We ran PBEsol+SOC on orthorhombic PtRhMo2 (#25) and found that its Tc with μ* = 0.10 is 0.19 K and its Tc with μ* = 0.16 is 0.00 K.

We ran r²SCAN+SOC on YVFe2 (P4/mmm) and found that its magnetocrystalline anisotropy constant is 0.31 MJ/m³, its magnetic anisotropy ΔE is 0.042 meV per magnetic atom, its magnetic anisotropy field HK is 1.6 T, its κ (magnetic hardness) is 1.32, its upper bound on (BH)_max is 45 kJ/m³ and its spin magnetisation is 0.47 T.

When trigonal IrLiNa2H6 (#164) is calculated with r²SCAN shifted to the HSE06 gap+SOC, the threshold energy for direct absorption of 1 per micrometer is 4.95 eV, the calculated absorption onset energy minus bandgap is 0.64 eV, the threshold energy for direct absorption of 10 per micrometer is 5.95 eV, the direct absorption coefficient at 589 nm is 0.00 per μm and the ideal solar conversion efficiency of a 0.5 micron thick PV cell without phonon-assisted absorption is 0.0 %.

We ran r²SCAN on a (0 1 0)-oriented surface of orthorhombic RhTbO3 (#62) (half a layer of Rh termination above O) and found that its surface energy per unit area is 2.35 J/m^2.

We ran r²SCAN on hexagonal CrTa2B6 (#191) and found that its Drude plasma frequency is 5.60 eV, its root-mean-square Fermi velocity is 7.22 ×10⁵ m/s, its product of resistivity and mean free path is 12.2 ×10⁻¹⁶ Ω m², its minimum plasma energy ħω_p is 5.09 eV, its plasma frequency along the direction where it is highest is 5.83 eV and its ρ × λ (best axis) is 11.4 ×10⁻¹⁶ Ω m².

When tetragonal HgTe (#136) is calculated with GGA-PBEsol, the average volume per atom is 36.8 Å3/atom. Experimentally, HgTe (F-43m) has a volume of 33.70 Å³/atom (diffraction).

When an O monovacancy (v(O)) in monoclinic VBi25O40 (#5) (4c site (0.14, 0.89, 0.99), most favorable growth conditions for this defect) is calculated with r²SCAN with HSE06 band edges (remark: further charges may be stable), the defect formation energy with EF halfway between the VBM and CBM is -0.94 eV.

We ran r²SCAN+U on tetragonal YCeLi2F8 (#82) and found that its Ce local moment is 0.95 Bohr magnetons.

We ran GW (G0W0 from r²SCAN) on tetragonal Zn3SSe2 (#119) ((001) in-plane biaxial strain of +0.8%) and found that its calculated band-gap energy is 2.82 eV.

We ran r²SCAN on orthorhombic Ga4Zn (#69) and found that its DOS at the Fermi level is 0.37 per eV per atom.

We ran revPBE0 on orthorhombic Al2InP2Sb (#44) and found that its average volume per atom is 25.0 Å3/atom.

We ran GGA-PBEsol on orthorhombic In4NP2As (#25) and found that its frequency of the lowest Γ-point optical mode (negative values denote imaginary frequencies) is 45.36 cm⁻¹.

When trigonal Mg4Sb2O9 (#165) (at T = 300 K) is calculated with r²SCAN, the phonon frequency below which 50% of the heat is carried is 79 cm⁻¹ and the phonon frequency below which 90% of the heat is carried is 145 cm⁻¹.

We ran r²SCAN+D3(BJ) on AlClI2 (P1) and found that its calculated band-gap energy is 2.87 eV.

When BeCdGe2As4 (I-4) (+1% uniaxial strain along [001]) is calculated with rev-vdW-DF2, the calculated band-gap energy is 0.26 eV.

We ran r²SCAN on MgPdZn2Ga (Cmcm) and found that its DOS at the Fermi level is 0.23 per eV per atom.

When a N-on-Ge substitution (N(Ge)) in tetragonal ordered Ge0.25Si0.75 (#115) (optimal growth conditions for forming the defect) is calculated with r²SCAN with HSE06 band edges, the defect formation energy of the +1 charge state for EF at the valence band edge is 3.35 eV, the defect formation energy of the 0 charge state for EF at the valence band edge is 3.58 eV and the defect formation energy of the -1 charge state for EF at the valence band edge is 4.40 eV.

When a Fm-3m LiF (100)/P4/nmm BaHfN2 (001) stack is calculated with r²SCAN+rVV10 with HSE06 band edges, the band offset VBM(LiF) − VBM(BaHfN2) is -5.71 eV and the band offset CBM(LiF) − CBM(BaHfN2) is 3.99 eV.

When tetragonal LaP2O4I (#123) is calculated with mBEEF (remark: doubtful: it relaxed to a cell whose proportions differ from the given one's by over 8%), the enthalpy of formation is -1.48 eV per atom.

We ran r²SCAN on orthorhombic Au2IrSr6 (#58) and found that its density of states at the Fermi energy including spin-orbit interaction is 0.54 per eV per atom.

When the (10-11) surface of NiAs2O6 (P-31m) (ending in O over O and As) is calculated with r²SCAN+U, the calculated surface electronic gap is 2.63 eV.

When monoclinic Ru2Ca4O9 (#14) is calculated with r²SCAN, the energy above hull (E_hull) is 0.0 meV per atom, the cohesive energy per atom is 5.46 eV per atom and the D_calc is 4.59 g/cm³.

When vacancy-ordered double perovskite Cs2SnCl6 (Fm-3m) is calculated with r²SCAN+rVV10, the dE_g/dP is -101 meV/GPa, the calculated bandgap volume deformation potential αV is 1.56 eV, the calculated volume deformation potential of the minimum direct band gap is 1.56 eV and the hydrostatic bulk modulus is 15.5 GPa.

We ran r²SCAN on a (01-12)-oriented surface of rhombohedral Ru3Hf2Sb2 (#160) (2 Sb termination above 2 Ru, from the bulk band edges) and found that its surface ionization potential (IP) is 4.53 eV.